Calculated properties

Cu2IrO5 (P1) was studied in r2SCAN, where its maximum on-site magnetic moment equals 0.71 μB, its saturation magnetisation μ_0M_s equals 0.13 T and its unsigned degree of spin polarisation at EF equals 11 %. Within r2SCAN, VCo3Si4 (R3) is found to have a maximum on-site magnetic moment of 1.10 μB, a saturation magnetisation μ_0M_s of 0.00 T, an unsigned degree of spin polarisation at EF of 0.00 % and a min(E_non-FM) − EFM of -7 meV per magnetic atom. Within r2SCAN+U, CoFeIn2O6 (P3m1) (remark: the magnetic order is undecided) is found to have a maximum on-site magnetic moment of 3.85 μB and a saturation magnetisation μ_0M_s of 0.00 T. Within r2SCAN, V2PtN (P63/mmc) (remark: the magnetic order is undecided) is found to have a maximum on-site magnetic moment of 0.43 μB, a saturation magnetisation μ_0M_s of 0.00 T, an unsigned degree of spin polarisation at EF of 0.00 % and a min(E_non-FM) − EFM of -2 meV per magnetic atom. Within r2SCAN+rVV10, rhombohedral chromium trichloride (R-3) (remark: the magnetic order is undecided) is found to have a maximum on-site magnetic moment of 2.70 μB, a saturation magnetisation μ_0M_s of 0.40 T and a min(E_non-FM) − EFM of 0.0 meV per magnetic atom. When it is measured, the ordered moment is 2.86 μB (single crystal, for Cr, 5.5 K, single-crystal neutron diffraction) and the saturation magnetisation is 0.39 T (BiI3 type). NiW2O7 (P1) was studied in r2SCAN+U+rVV10 (remark: the magnetic order is undecided), where its maximum on-site magnetic moment equals 1.68 μB, its saturation magnetisation μ_0M_s equals 0.00 T and its min(E_non-FM) − EFM equals -3 meV per magnetic atom. CrGe4 (P-3m1) was studied in r2SCAN, where its maximum on-site magnetic moment equals 3.01 μB, its saturation magnetisation μ_0M_s equals 0.00 T and its unsigned degree of spin polarisation at EF equals 0.00 %. Within r2SCAN+rVV10, La3Ga2O2Br (I-4m2) (remark: the magnetic order is undecided) is found to have a maximum on-site magnetic moment of 0.10 μB, a saturation magnetisation μ_0M_s of 0.02 T and an unsigned degree of spin polarisation at EF of 7 %. YTiO3 (R-3) was studied in r2SCAN+U, where its maximum on-site magnetic moment equals 0.70 μB, its saturation magnetisation μ_0M_s equals 0.00 T and its min(E_non-FM) − EFM equals -1 meV per magnetic atom. When YTiO3 (Pnma) is measured, the ordered moment is 0.753 μB (for Ti, 2 K, neutron powder diffraction). When YTiO3 (phase not stated) is measured, the saturation moment per atom is 0.168 μB (single crystal, 4.2 K).